Simulation summary

According to r2SCAN, Ge3Sn2Te5 in Immm has a lattice parameter along the a axis of 4.326 angstrom, a unit-cell edge length b of 6.146 angstrom, a unit cell dimension c of 21.73 angstrom, a density ρ of 6.283 g cm⁻³ and a ⟨dNN⟩ of 3.017 angstrom. At the r2SCAN level, AlCaCu2 in P63/mmc shows a lattice parameter along the a axis of 4.221 angstrom, a unit cell dimension c of 9.952 angstrom, a density ρ of 4.199 g cm⁻³, a ⟨dNN⟩ of 2.564 angstrom and a shortest nearest-neighbor distance of 2.465 angstrom. At the r2SCAN level, In-site Ag (AgIn) in B1 InN (1-in-16 replacement) shows a lattice parameter along the a axis of 4.662 angstrom, an average of the 6 shortest interatomic distances from the doping site of 2.403 angstrom and a lattice volume change on a per-atom basis of 0.006 %. At the r2SCAN+D3(BJ) level, C10H6O6 in C2/c (at 3 gigapascals) shows a lattice parameter along the a axis of 12.27 angstrom, a unit-cell edge length b of 6.389 angstrom, a unit cell dimension c of 9.764 angstrom, a density ρ of 1.953 g cm⁻³, a ⟨dNN⟩ of 1.172 angstrom and a smallest first-neighbour distance of oxygen of 1.016 angstrom. In experiments on C10H6O6 (C2/c), a = 13.226, b = 6.747, c = 10.358 Å (296 K, X-ray diffraction, on the paper's own axes).